RbTlO<sub>2</sub> (rubidium thallium oxide) (R3m), lattice parameters set to KTlO<sub>2</sub> values; hybrid DFT (HSE06); calculated band gap 2.34 eV
Zn<sub>4</sub>TiMo<sub>3</sub>O<sub>12</sub> (zinc titanium molybdenum oxide) (Cm); DD-RSH-CAM with spin-orbit coupling; calculated band gap 2.99 eV
intermetallic Ir<sub>3</sub>Fe<sub>3</sub>Pd (Cmcm), lattice parameters set to Ir<sub>3</sub>Fe<sub>3</sub>Ni values; DFT (r2SCAN); calculated band gap 0.00 eV
CrGe<sub>4</sub> (chromium germanide) (Im-3m); DFT (r2SCAN); calculated band gap 0.00 eV
In2SeS (Pmn21), sheet, 3 layers; HSE06+D3; calculated band gap 1.81 eV
intermetallic Na<sub>10</sub>SrSn<sub>12</sub> (I-43m); r²SCAN+rVV10; calculated band gap 0.93 eV
MgZnGe (F-43m); hybrid DFT (HSE06); calculated band gap 0.00 eV
YAgZrS<sub>4</sub> (yttrium silver zirconium sulfide) (Imma); hybrid DFT (HSE06); calculated band gap 1.45 eV
intermetallic Au<sub>4</sub>Sn (C2/m); hybrid DFT (HSE06); calculated band gap 0.00 eV
NbI<sub>2</sub>Cl<sub>5</sub> (I4mm); hybrid DFT (HSE06); calculated band gap 0.00 eV
SrTiSb<sub>2</sub> (strontium titanium antimonide) (R-3m), (11-20) surface plane, 6.2 Å thick film; hybrid DFT (HSE06); calculated band gap 0.00 eV
Rb<sub>4</sub>FeCrO<sub>8</sub> (rubidium iron chromium oxide) (Pmn2<sub>1</sub>); r²SCAN+U; calculated band gap 2.21 eV
intermetallic PtZnIn<sub>2</sub> (P6<sub>3</sub>/mmc); HSEsol; calculated band gap 0.00 eV
Cr<sub>2</sub>MoSe<sub>4</sub>Te<sub>2</sub> (P3m1), pressurized to 1.5 GPa; hybrid DFT (HSE06) (remark: not the ground state; doubtful); calculated band gap 0.00 eV
defect stannite ZnIn<sub>2</sub>Se<sub>4</sub> (I-42m); r²SCAN+rVV10; calculated band gap 1.34 eV [experiment: ZnIn2Se4 (I-42m): band gap 1.82 eV (film, 293 K, optical absorption)]
C40 CrSi2 (P6222), +4.5% uniaxial strain along [11-20], other dimensions held; mBJ; calculated band gap 0.50 eV [experiment: unstrained CrSi2 (P6222): band gap 0.34 eV (300 K, bulk sample)]
NbVRh<sub>2</sub>Pt<sub>2</sub>Zn<sub>2</sub> (C222); PBEsol+SOC; calculated band gap 0.00 eV
W<sub>4</sub>Se<sub>2</sub>STe<sub>5</sub> (Cm); DFT-LDA; calculated band gap 0.66 eV
VRu2Si (Fm-3m); vdW-DF-cx (remark: not the ground state); calculated band gap 0.00 eV
BaBiO<sub>2</sub>Br (I4mm); B3PW91; calculated band gap 3.23 eV
PbCdSiS<sub>4</sub> (P2<sub>1</sub>2<sub>1</sub>2<sub>1</sub>); hybrid DFT (HSE06); calculated band gap 3.07 eV
Cs<sub>6</sub>ZnS<sub>4</sub> (cesium zinc sulfide) (P6<sub>3</sub>mc); hybrid DFT (HSE06); calculated band gap 2.64 eV
CuSbOS (Pbcm); hybrid DFT (HSE06); calculated band gap 1.56 eV
Ca2AgO6I (R3), +4.5% uniaxial strain along [1-100], other dimensions held; GW (G0W0@HSE06); calculated band gap 3.90 eV